Computed values

## germanium carbide in R-3m, +1.2% strain applied along the [0001] axis
PET-OMAD-S (machine-learned potential) results
energy difference ΔE with respect to the unstrained lattice: 3.082 meV atom⁻¹
uniaxial stress (tension positive): 5.720 GPa

## Ba2Mg2WSb2O12 in C2/m
HSE results
theoretical energy band gap: 4.28 eV

## MnAu in P4/mmm
r²SCAN results
E_f: -0.34 eV/atom

## AlB3N4 in P-43m
HSE results
theoretical Eg (direct): 4.940 eV

## zincblende aluminum phosphide
MACE-MPA-0 (machine-learned potential) results
mean atomic volume: 20.7 A^3/atom

## Ba2CuO2Cl in R-3m, +1% strain applied along the [0001] axis
GGA-PBEsol results
remark: without LO-TO splitting
maximum zone-center phonon frequency (no LO-TO splitting): 643 cm^-1

## CrMoBr6 in Fdd2
r2SCAN+rVV10 results
crystal density: 4.44 g/cm³
E_compound − E_competing phases: 45 meV atom⁻¹
atomization energy per atom: 3.21 eV/atom

## YTiSb in I4/mmm
GGA-PBE results
E_f: -0.74 eV/atom

## MgAgAs-type ScAuSn
SCAN results
theoretical Eg (direct): 1.501 eV

## VMn3P4O16 in Pm
r²SCAN results
net magnetization: 0.58 μB per atom

## Au2S in Pn-3m, at 1 GPa
GGA-PBE results
mean atomic volume: 25.3 A^3/atom
lab value: Au2S (Pn-3m) at ambient pressure: volume = 21.09 Å³/atom (diffraction)

## 2H-barium cobaltite, double counting: following, kelvin: 600
PBEsol+DMFT at 600 K, paramagnetic results
DMFT band gap in the paramagnetic phase: 0.0 eV
DFT+DMFT mass enhancement factor: 2.9
coefficient of the T-linear electronic heat capacity per formula unit in DMFT: 46.1 mJ/(mol K²)
largest long-time local moment (z component, paramagnetic DMFT): 0.9 Bohr magnetons
maximum root-mean-square z component of the instantaneous local moment in DMFT: 1.57 Bohr magnetons

## Zn3In2Se6 in R3
r2SCAN+rVV10 results
crystal density: 5.39 g/cm³
E_compound − E_competing phases: 19 meV atom⁻¹
atomization energy per atom: 3.17 eV/atom

## cubic boron arsenide
GW (G0W0@PBE) results
theoretical Eg (direct): 4.084 eV
lab value: smallest direct gap = 4.12 eV (298 K, ellipsometry)

## RhSbTe in P21/c
r²SCAN results
E_f: -0.56 eV/atom

## SrMnRuGe2 in P4/nmm
r²SCAN results
crystal density: 6.55 g/cm³
E_compound − E_competing phases: 7 meV atom⁻¹
atomization energy per atom: 4.34 eV/atom
DOS at EF: 0.41 per eV per atom

## TlC2O2 in Fmmm
r2SCAN+rVV10 results
mean atomic volume: 16.5 A^3/atom

## fluorite-type PtGa2 in Fm-3m
r²SCAN results
bulk resistivity at room temperature: 10.8 micro-ohm cm
lab value: resistivity = 19.05 μΩ cm (single crystal, 293 K, four-probe)

## Sc2TiPt3 in Cmmm
r²SCAN results
mean atomic volume: 17.3 A^3/atom

## Rb2AlBO4 in F-43m
HSE results
theoretical energy band gap: 6.45 eV

## Hf3InB in Pm-3m
GGA-PBEsol results
line resistivity at 8 nm linewidth and 300 K (square cross-section): 70.0 micro-ohm cm

## RbAg2P4 in I4/mmm
r²SCAN results
E_f: -0.19 eV/atom

## CdHgS2 in P-4m2
GGA-PBE results
mean atomic volume: 26.5 A^3/atom

## BeHF in Cmc21
r2SCAN+rVV10 results
crystal density: 1.85 g/cm³
E_compound − E_competing phases: 72 meV atom⁻¹
atomization energy per atom: 4.11 eV/atom

## KMgBe3F9 in P-6c2
r2SCAN0 results
E_f: -3.65 eV/atom

## cesium hexachloropalladate(IV) in I4/mmm
r2SCAN+rVV10 results
net magnetization: 0.00 μB per atom

## ScIn2AlN4 in Cmmm
PBE0 results
theoretical Eg (direct): 2.941 eV

## GaBP2 in R3m
GGA-PBE results
theoretical energy band gap: 0.48 eV

## ScInN2 in P3m1
GW (G0W0@PBE) results
theoretical energy band gap: 2.04 eV

## MgBe2N2 in P-3m1
HSEsol results
E_f: -1.22 eV/atom

## CdZnSSe in P3m1, +1% equibiaxial strain in (0001)
GGA-PBE results
remark: doubtful
static dielectric constant ε0: 10.6

## vanadyl phosphate in P4/n
HSE results
theoretical min. direct gap: 3.72 eV